Simulation summary

compound  space group  experiment  theory  result
ferric metaphosphate  #2  -  r2SCAN+U  largest spin moment within a sphere 4.02 μB
Nb2FeB2  P4/mbm  -  r²SCAN  largest spin moment within a sphere 2.34 μB; mean spin splitting in the top 1 eV of filled states 0.037 eV; mean spin splitting in the bottom 1 eV of empty states 0.060 eV; largest spin polarisation of a current 0.0 %; best other order less best altermagnet 19 meV per magnetic atom
hematite (diiron trioxide)  -  ordered moment 4.9 μB (α, for Fe)  r2SCAN+U  largest spin moment within a sphere 3.89 μB; mean spin splitting in the top 1 eV of filled states 0.070 eV; mean spin splitting in the bottom 1 eV of empty states 0.018 eV; best other order less best altermagnet 70 meV per magnetic atom
nickel iron palladium sulfide Ni₄Fe₄PdS₈  #216  -  r²SCAN  largest spin moment within a sphere 2.94 μB; mean spin splitting in the top 1 eV of filled states 0.062 eV; mean spin splitting in the bottom 1 eV of empty states 0.045 eV; largest spin polarisation of a current 39 %; best other order less best altermagnet 1.7 meV per magnetic atom
potassium protactinium sulfide K₂PaS₃  #12  -  r2SCAN+rVV10  largest spin moment within a sphere 0.94 μB
niobium manganese silicide Nb₂Mn₄Si₅  #72  -  r²SCAN  largest spin moment within a sphere 2.62 μB; best other order less best altermagnet -122 meV per magnetic atom
Ti₂V₄As₃N₃  #15  -  r²SCAN  largest spin moment within a sphere 1.01 μB
silver chromium disulfide  #194  AgCrS2 (R3m): ordered moment 2.66 μB (for Cr, at 1.5 K, by neutron diffraction, on a powder)  r²SCAN  largest spin moment within a sphere 2.75 μB; mean spin splitting in the top 1 eV of filled states 0.004 eV; mean spin splitting in the bottom 1 eV of empty states 0.051 eV; best other order less best altermagnet 2.2 meV per magnetic atom
intermetallic MnAu₂Zn₆  #12  -  r²SCAN  largest spin moment within a sphere 3.97 μB
vanadium tin carbide V₆Sn₂C  #189  -  r²SCAN  largest spin moment within a sphere 1.10 μB
Ba3Hf2MoO9  C2/m  -  r2SCAN+U  largest spin moment within a sphere 1.09 μB
pyrochlore yttrium ruthenate  -  ordered moment 1.36 μB (cubic pyrochlore, for Ru, neutron powder diffraction)  r²SCAN  largest spin moment within a sphere 1.18 μB
rubidium silver chromium sulfide Rb₂AgCrS₄  #70  -  r2SCAN+rVV10  largest spin moment within a sphere 1.08 μB
Cu₂CdTe₃O₈Cl₂  #13  -  r2SCAN+U+rVV10  largest spin moment within a sphere 0.70 μB; best other order less best altermagnet -6.6 meV per magnetic atom
ScMoMn4  F-43m  -  r²SCAN  largest spin moment within a sphere 3.19 μB; best other order less best altermagnet -50 meV per magnetic atom
intermetallic Hf₃CoGa₃  #12  -  r²SCAN  largest spin moment within a sphere 0.94 μB
intermetallic Ca₂Rh₃  #71  -  r²SCAN  largest spin moment within a sphere 0.55 μB
calcium lanthanum germanide Ca₇La₄Ge₆  #12  -  r²SCAN  largest spin moment within a sphere 0.26 μB
Ta2Fe3Ge  P63/mmc  -  r²SCAN  largest spin moment within a sphere 2.28 μB; best other order less best altermagnet -239 meV per magnetic atom
Np₂O₂Se  #164  -  r²SCAN  largest spin moment within a sphere 3.30 μB
BaCuCrS3  P21/m  -  r²SCAN  largest spin moment within a sphere 2.79 μB
intermetallic MnPt₆Zn₅  #65  -  r²SCAN  largest spin moment within a sphere 4.05 μB
ordered Hf₀.₇₅Ti₀.₂₅Fe  #123  -  r²SCAN  largest spin moment within a sphere 1.05 μB
intermetallic WFe₅Al₂  #139  -  r²SCAN  largest spin moment within a sphere 2.86 μB